{"compound": "C40 CrSi₂", "method": "GGA-PBEsol", "shear modulus [GPa]": 167, "Young's modulus [GPa]": 397, "experiment": "shear modulus 147 GPa, Young's modulus 354.6 GPa (single crystal)"}
{"compound": "zincblende Sn₀.₅Ge₀.₅", "method": "r²SCAN", "shear modulus [GPa]": 36.3, "Young's modulus [GPa]": 89.1, "Poisson ratio": 0.23, "density [g/cm³]": 5.52, "hydrostatic bulk modulus [GPa]": 54.5, "universal anisotropy index": 0.41}
{"compound": "cubic PtAlGe", "space_group": "F-43m", "method": "GGA-PBEsol", "shear modulus [GPa]": 31, "Young's modulus [GPa]": 87}
{"compound": "orthorhombic Y₂Rh₄IrB₄", "space_group": "Fmmm", "method": "r²SCAN", "shear modulus [GPa]": 101, "Young's modulus [GPa]": 261, "Poisson ratio": 0.29, "density [g/cm³]": 9.20, "hydrostatic bulk modulus [GPa]": 209, "universal anisotropy index": 0.23}
{"compound": "V3Rh2", "space_group": "I4/mmm", "method": "r²SCAN", "shear modulus [GPa]": 66.9, "Young's modulus [GPa]": 182, "Poisson ratio": 0.36, "density [g/cm³]": 8.82, "hydrostatic bulk modulus [GPa]": 211, "universal anisotropy index": 0.15}
{"compound": "hexagonal LaPt₂In₃", "space_group": "P6/mmm", "method": "r²SCAN", "shear modulus [GPa]": 41.5, "Young's modulus [GPa]": 110, "Poisson ratio": 0.33, "density [g/cm³]": 10.9, "hydrostatic bulk modulus [GPa]": 102, "universal anisotropy index": 0.27}
{"compound": "triclinic PdTeSe₃", "space_group": "P-1", "method": "r2SCAN+rVV10", "shear modulus [GPa]": 13.7, "Young's modulus [GPa]": 34.6, "Poisson ratio": 0.27, "density [g/cm³]": 5.83, "hydrostatic bulk modulus [GPa]": 21.7, "universal anisotropy index": 4.6}
{"compound": "SrAgGaF6", "space_group": "P-31c", "method": "r²SCAN", "shear modulus [GPa]": 16.0, "Young's modulus [GPa]": 43.1, "Poisson ratio": 0.35, "density [g/cm³]": 4.81, "hydrostatic bulk modulus [GPa]": 33.7, "universal anisotropy index": 1.9}
{"compound": "rhombohedral Hf₄NbN₅", "space_group": "R3m", "method": "r²SCAN", "shear modulus [GPa]": 171, "Young's modulus [GPa]": 427}
{"compound": "monoclinic Y₂PdAu", "space_group": "P2₁/m", "method": "r²SCAN", "shear modulus [GPa]": 27.5, "Young's modulus [GPa]": 74.8, "Poisson ratio": 0.36, "density [g/cm³]": 8.64, "hydrostatic bulk modulus [GPa]": 88.8, "universal anisotropy index": 0.34}
{"compound": "monoclinic Ag₂MnP₂S₆", "space_group": "C2/c", "method": "r2SCAN+rVV10", "shear modulus [GPa]": 17.9, "Young's modulus [GPa]": 47.0, "Poisson ratio": 0.32, "density [g/cm³]": 3.85, "hydrostatic bulk modulus [GPa]": 35.3, "universal anisotropy index": 3.7}
{"compound": "hexagonal Hf₆MnSb₂", "space_group": "P-62m", "method": "r²SCAN", "shear modulus [GPa]": 64.8, "Young's modulus [GPa]": 165, "Poisson ratio": 0.27, "density [g/cm³]": 12.1, "hydrostatic bulk modulus [GPa]": 117, "universal anisotropy index": 0.44}
{"compound": "hexagonal SmCuSn", "space_group": "P6₃mc", "method": "r²SCAN", "shear modulus [GPa]": 53, "Young's modulus [GPa]": 130}
{"compound": "orthorhombic SrLa₃MgAlO₈", "space_group": "Amm2", "method": "r²SCAN", "shear modulus [GPa]": 89.5, "Young's modulus [GPa]": 225, "Poisson ratio": 0.26, "density [g/cm³]": 6.17, "hydrostatic bulk modulus [GPa]": 153, "universal anisotropy index": 0.04}
{"compound": "Y₂MgSe₄ spinel", "method": "r²SCAN", "shear modulus [GPa]": 21, "Young's modulus [GPa]": 57}
{"compound": "trigonal ordered Hf₀.₅Zr₁.₅C", "space_group": "P-3m1", "method": "r²SCAN", "shear modulus [GPa]": 54, "Young's modulus [GPa]": 142}
{"compound": "tetragonal Ti₆CN₂", "space_group": "P4₂/mnm", "method": "r²SCAN", "shear modulus [GPa]": 131, "Young's modulus [GPa]": 324, "Poisson ratio": 0.24, "density [g/cm³]": 4.82, "hydrostatic bulk modulus [GPa]": 209, "universal anisotropy index": 0.31}
{"compound": "Co6NiAs4", "space_group": "P-6m2", "method": "r²SCAN", "shear modulus [GPa]": 66.9, "Young's modulus [GPa]": 176, "Poisson ratio": 0.32, "density [g/cm³]": 8.73, "hydrostatic bulk modulus [GPa]": 161, "universal anisotropy index": 0.10}
{"compound": "ScB3O6", "space_group": "C2", "method": "r²SCAN", "shear modulus [GPa]": 25.7, "Young's modulus [GPa]": 69.7, "Poisson ratio": 0.35, "density [g/cm³]": 2.51, "hydrostatic bulk modulus [GPa]": 55.3, "universal anisotropy index": 12}
{"compound": "SrCu2GeS4", "space_group": "C2", "method": "r²SCAN", "shear modulus [GPa]": 21.6, "Young's modulus [GPa]": 55.8, "Poisson ratio": 0.29, "density [g/cm³]": 4.07, "hydrostatic bulk modulus [GPa]": 41.5, "universal anisotropy index": 1.2, "experiment": "SrCu2GeS4 (trigonal): density 4 g/cm³ (experimental density)"}
{"compound": "orthorhombic Sc₃Se", "space_group": "Pnma", "method": "r2SCAN+rVV10", "shear modulus [GPa]": 45, "Young's modulus [GPa]": 112}
{"compound": "cubic Ta₃Ni₂₀B₆", "space_group": "Fm-3m", "method": "r²SCAN", "shear modulus [GPa]": 106, "Young's modulus [GPa]": 280, "Poisson ratio": 0.32, "density [g/cm³]": 10.2, "hydrostatic bulk modulus [GPa]": 265, "universal anisotropy index": 0.00}
{"compound": "triclinic Bi₂O₂(SO₃)", "space_group": "P1", "method": "r²SCAN", "shear modulus [GPa]": 32.3, "Young's modulus [GPa]": 79.5, "Poisson ratio": 0.23, "density [g/cm³]": 7.58, "hydrostatic bulk modulus [GPa]": 47.6, "universal anisotropy index": 0.74}
{"compound": "CaIrSi", "space_group": "P4/nmm", "method": "r²SCAN", "shear modulus [GPa]": 58, "Young's modulus [GPa]": 140}